Computed values

## O13V6 (C2/m)
r2SCAN+U results
ωp: 1.30 eV
√⟨v_F²⟩: 2.82 ×10⁵ m/s
product of resistivity and mean free path: 96.3 ×10⁻¹⁶ Ω m²
minimum plasma frequency: 0.18 eV
max. plasma freq.: 2.13 eV
ρλ product along the best axis: 38.2 ×10⁻¹⁶ Ω m²

## epsilon-NbN (P63/mmc)
r2SCAN results
ωp: 2.47 eV
√⟨v_F²⟩: 4.41 ×10⁵ m/s
product of resistivity and mean free path: 36.0 ×10⁻¹⁶ Ω m²
minimum plasma frequency: 2.46 eV
max. plasma freq.: 2.49 eV
ρλ product along the best axis: 35.6 ×10⁻¹⁶ Ω m²
observed: NbN (Fm-3m): plasma energy = 10.6 eV (film, ellipsometry)

## IrCu7Zn4 (P-1)
r2SCAN results
ωp: 5.04 eV
√⟨v_F²⟩: 6.40 ×10⁵ m/s
product of resistivity and mean free path: 13.3 ×10⁻¹⁶ Ω m²
minimum plasma frequency: 4.13 eV
max. plasma freq.: 5.64 eV
ρλ product along the best axis: 10.7 ×10⁻¹⁶ Ω m²

## DyRh2Si2 (I4/mmm)
r2SCAN results
ωp: 4.39 eV
√⟨v_F²⟩: 5.31 ×10⁵ m/s
product of resistivity and mean free path: 15.3 ×10⁻¹⁶ Ω m²
minimum plasma frequency: 3.81 eV
max. plasma freq.: 5.37 eV
ρλ product along the best axis: 10.9 ×10⁻¹⁶ Ω m²

## Fe8Si (I4/mmm)
r2SCAN results
ωp: 5.03 eV
√⟨v_F²⟩: 4.42 ×10⁵ m/s
product of resistivity and mean free path: 10.2 ×10⁻¹⁶ Ω m²
minimum plasma frequency: 5.01 eV
max. plasma freq.: 5.08 eV
ρλ product along the best axis: 9.34 ×10⁻¹⁶ Ω m²

## Ag3La4Ni2 (P2/m)
r2SCAN results
ωp: 3.19 eV
√⟨v_F²⟩: 3.45 ×10⁵ m/s
product of resistivity and mean free path: 17.5 ×10⁻¹⁶ Ω m²
minimum plasma frequency: 2.55 eV
max. plasma freq.: 3.57 eV
ρλ product along the best axis: 13.9 ×10⁻¹⁶ Ω m²

## AuGa4PtY2 (Amm2)
r2SCAN results
ωp: 3.52 eV
√⟨v_F²⟩: 6.09 ×10⁵ m/s
product of resistivity and mean free path: 26.0 ×10⁻¹⁶ Ω m²
minimum plasma frequency: 2.76 eV
max. plasma freq.: 4.06 eV
ρλ product along the best axis: 18.9 ×10⁻¹⁶ Ω m²

## MgIrPdZn (F-43m)
r2SCAN results
ωp: 6.20 eV
√⟨v_F²⟩: 8.01 ×10⁵ m/s
product of resistivity and mean free path: 11.2 ×10⁻¹⁶ Ω m²

## Ba4Cu5LiO14Y2 (Fmm2)
r2SCAN results
ωp: 2.01 eV
√⟨v_F²⟩: 3.25 ×10⁵ m/s
product of resistivity and mean free path: 44.8 ×10⁻¹⁶ Ω m²
minimum plasma frequency: 0.21 eV
max. plasma freq.: 3.09 eV
ρλ product along the best axis: 19.8 ×10⁻¹⁶ Ω m²

## AlHfNTi2 (Cmcm)
r2SCAN results
ωp: 3.77 eV
√⟨v_F²⟩: 4.25 ×10⁵ m/s
product of resistivity and mean free path: 15.3 ×10⁻¹⁶ Ω m²
minimum plasma frequency: 1.98 eV
max. plasma freq.: 5.55 eV
ρλ product along the best axis: 7.45 ×10⁻¹⁶ Ω m²

## Cu2GaSnTe4 (I-42m)
r2SCAN+rVV10 results
ωp: 2.34 eV
√⟨v_F²⟩: 4.34 ×10⁵ m/s
product of resistivity and mean free path: 40.5 ×10⁻¹⁶ Ω m²
minimum plasma frequency: 0.95 eV
max. plasma freq.: 2.78 eV
ρλ product along the best axis: 29.2 ×10⁻¹⁶ Ω m²

## GaZr3 (Pm-3n)
r2SCAN results
ωp: 3.71 eV
√⟨v_F²⟩: 3.28 ×10⁵ m/s
product of resistivity and mean free path: 13.8 ×10⁻¹⁶ Ω m²
current spin polarisation P: 8 %

## L12 In3Tm
r2SCAN results
ωp: 6.66 eV
√⟨v_F²⟩: 9.24 ×10⁵ m/s
product of resistivity and mean free path: 11.1 ×10⁻¹⁶ Ω m²

## As6Pa2PuSr3 (C2/m)
r2SCAN+rVV10 results
ωp: 0.91 eV
√⟨v_F²⟩: 1.19 ×10⁵ m/s
product of resistivity and mean free path: 88.0 ×10⁻¹⁶ Ω m²
minimum plasma frequency: 0.83 eV
max. plasma freq.: 1.03 eV
ρλ product along the best axis: 69.8 ×10⁻¹⁶ Ω m²

## Cd4LaSr3 (P4/mmm)
r2SCAN results
ωp: 3.57 eV
√⟨v_F²⟩: 4.69 ×10⁵ m/s
product of resistivity and mean free path: 19.7 ×10⁻¹⁶ Ω m²
minimum plasma frequency: 2.68 eV
max. plasma freq.: 3.94 eV
ρλ product along the best axis: 16.8 ×10⁻¹⁶ Ω m²

## Y2Cu3Zn4 (Fmmm)
r2SCAN results
ωp: 4.29 eV
√⟨v_F²⟩: 5.83 ×10⁵ m/s
product of resistivity and mean free path: 16.4 ×10⁻¹⁶ Ω m²
minimum plasma frequency: 3.63 eV
max. plasma freq.: 4.74 eV
ρλ product along the best axis: 13.9 ×10⁻¹⁶ Ω m²

## Au5CuLa6 (Immm)
r2SCAN results
ωp: 4.79 eV
√⟨v_F²⟩: 5.65 ×10⁵ m/s
product of resistivity and mean free path: 13.1 ×10⁻¹⁶ Ω m²
minimum plasma frequency: 4.62 eV
max. plasma freq.: 4.98 eV
ρλ product along the best axis: 12.1 ×10⁻¹⁶ Ω m²

## SrY4Te6 (Cmcm)
r2SCAN+rVV10 results
ωp: 2.40 eV
√⟨v_F²⟩: 4.57 ×10⁵ m/s
product of resistivity and mean free path: 41.3 ×10⁻¹⁶ Ω m²
minimum plasma frequency: 0.58 eV
max. plasma freq.: 2.93 eV
ρλ product along the best axis: 27.8 ×10⁻¹⁶ Ω m²

## Fe2Gd2I (P63/mmc)
r2SCAN results
ωp: 2.52 eV
√⟨v_F²⟩: 2.98 ×10⁵ m/s
product of resistivity and mean free path: 26.5 ×10⁻¹⁶ Ω m²
minimum plasma frequency: 1.05 eV
max. plasma freq.: 3.00 eV
ρλ product along the best axis: 19.3 ×10⁻¹⁶ Ω m²

## B4Fe4ScY (P4/mmm)
r2SCAN results
ωp: 2.78 eV
√⟨v_F²⟩: 3.21 ×10⁵ m/s
product of resistivity and mean free path: 21.4 ×10⁻¹⁶ Ω m²
minimum plasma frequency: 1.41 eV
max. plasma freq.: 3.26 eV
ρλ product along the best axis: 15.7 ×10⁻¹⁶ Ω m²

## MnNi2Pt8 (C2/m)
r2SCAN results
ωp: 3.61 eV
√⟨v_F²⟩: 3.04 ×10⁵ m/s
product of resistivity and mean free path: 13.9 ×10⁻¹⁶ Ω m²
minimum plasma frequency: 3.20 eV
max. plasma freq.: 3.85 eV
ρλ product along the best axis: 11.5 ×10⁻¹⁶ Ω m²

## CuNaSTe2Zr (C2/m)
r2SCAN results
ωp: 0.80 eV
√⟨v_F²⟩: 2.30 ×10⁵ m/s
product of resistivity and mean free path: 213 ×10⁻¹⁶ Ω m²
minimum plasma frequency: 0.19 eV
max. plasma freq.: 1.31 eV
ρλ product along the best axis: 81.8 ×10⁻¹⁶ Ω m²

## Au4GaSb (P-1)
r2SCAN results
ωp: 6.99 eV
√⟨v_F²⟩: 10.3 ×10⁵ m/s
product of resistivity and mean free path: 10.9 ×10⁻¹⁶ Ω m²
minimum plasma frequency: 6.46 eV
max. plasma freq.: 7.46 eV
ρλ product along the best axis: 9.68 ×10⁻¹⁶ Ω m²

## Ag2SbSe3 (Cmc21)
r2SCAN+rVV10 results
ωp: 1.82 eV
√⟨v_F²⟩: 2.36 ×10⁵ m/s
product of resistivity and mean free path: 37.2 ×10⁻¹⁶ Ω m²
minimum plasma frequency: 1.39 eV
max. plasma freq.: 2.41 eV
ρλ product along the best axis: 21.5 ×10⁻¹⁶ Ω m²

## SrCr5Se8 (Cm)
r2SCAN results
ωp: 0.84 eV
√⟨v_F²⟩: 1.39 ×10⁵ m/s
product of resistivity and mean free path: 113 ×10⁻¹⁶ Ω m²
minimum plasma frequency: 0.54 eV
max. plasma freq.: 1.22 eV
ρλ product along the best axis: 61.7 ×10⁻¹⁶ Ω m²

## ZrGaGe (Cmcm)
r2SCAN results
ωp: 4.85 eV
√⟨v_F²⟩: 6.45 ×10⁵ m/s
product of resistivity and mean free path: 14.5 ×10⁻¹⁶ Ω m²
minimum plasma frequency: 3.85 eV
max. plasma freq.: 5.30 eV
ρλ product along the best axis: 11.5 ×10⁻¹⁶ Ω m²

## ordered BaGe0.5Si1.5 (Fmmm)
r2SCAN results
ωp: 4.17 eV
√⟨v_F²⟩: 5.78 ×10⁵ m/s
product of resistivity and mean free path: 17.5 ×10⁻¹⁶ Ω m²
minimum plasma frequency: 2.19 eV
max. plasma freq.: 5.43 eV
ρλ product along the best axis: 11.2 ×10⁻¹⁶ Ω m²

## FrKN4 (I41/amd)
r2SCAN results
ωp: 1.93 eV
√⟨v_F²⟩: 2.65 ×10⁵ m/s
product of resistivity and mean free path: 40.8 ×10⁻¹⁶ Ω m²
minimum plasma frequency: 1.10 eV
max. plasma freq.: 2.23 eV
ρλ product along the best axis: 31.5 ×10⁻¹⁶ Ω m²

## SnMo6Se8 (R-3)
r2SCAN results
ωp: 1.26 eV
√⟨v_F²⟩: 1.81 ×10⁵ m/s
product of resistivity and mean free path: 60.4 ×10⁻¹⁶ Ω m²
minimum plasma frequency: 1.17 eV
max. plasma freq.: 1.42 eV
ρλ product along the best axis: 49.7 ×10⁻¹⁶ Ω m²

## Ga2Sn3Y3 (Cmcm)
r2SCAN results
ωp: 3.31 eV
√⟨v_F²⟩: 5.90 ×10⁵ m/s
product of resistivity and mean free path: 27.1 ×10⁻¹⁶ Ω m²
minimum plasma frequency: 3.17 eV
max. plasma freq.: 3.43 eV
ρλ product along the best axis: 25.8 ×10⁻¹⁶ Ω m²

## SmMn4Al8 (I4/mmm)
r2SCAN results
ωp: 2.57 eV
√⟨v_F²⟩: 3.57 ×10⁵ m/s
product of resistivity and mean free path: 28.1 ×10⁻¹⁶ Ω m²
minimum plasma frequency: 2.36 eV
max. plasma freq.: 2.94 eV
ρλ product along the best axis: 21.5 ×10⁻¹⁶ Ω m²

## ScTi2AuN (P4/mmm)
r2SCAN results
ωp: 2.36 eV
√⟨v_F²⟩: 3.44 ×10⁵ m/s
product of resistivity and mean free path: 32.7 ×10⁻¹⁶ Ω m²
minimum plasma frequency: 1.88 eV
max. plasma freq.: 2.56 eV
ρλ product along the best axis: 27.9 ×10⁻¹⁶ Ω m²